compound & method & volume of the conventional unit cell \\
\hline
C12H10Cl2N4Pb (P-1, 29 atoms per cell, 100 K, diffraction) & experiment & 366.5 Å³, or 12.64 Å³ per atom \\
La2NiO4 (K2NiF4 type, I4/mmm, Z = 2, powder diffraction) & experiment & 189 Å³, or 13.50 Å³ per atom \\
Co2MgO4 (spinel, Fd-3m, 56 atoms per cell) & experiment & 536 Å³, or 9.57 Å³ per atom \\
Sm4S3N2 (C2/m, Z = 2, diffraction) & experiment & 402.7 Å³, or 22.37 Å³ per atom \\
Pb2SnO4 (P42/mbc, Z = 4, powder) & experiment & 481.2 Å³, or 17.19 Å³ per atom \\
AsI3 (rhombohedral, R-3, hexagonal axes, Z = 6) & experiment & 980.3 Å³, or 40.85 Å³ per atom \\
BNO2F4 (P21/c, 32 atoms per cell, 100 K, diffraction) & experiment & 395.4 Å³, or 12.36 Å³ per atom \\
VH2 (Fm-3m, Z = 4, diffraction) & experiment & 77.91 Å³, or 6.49 Å³ per atom \\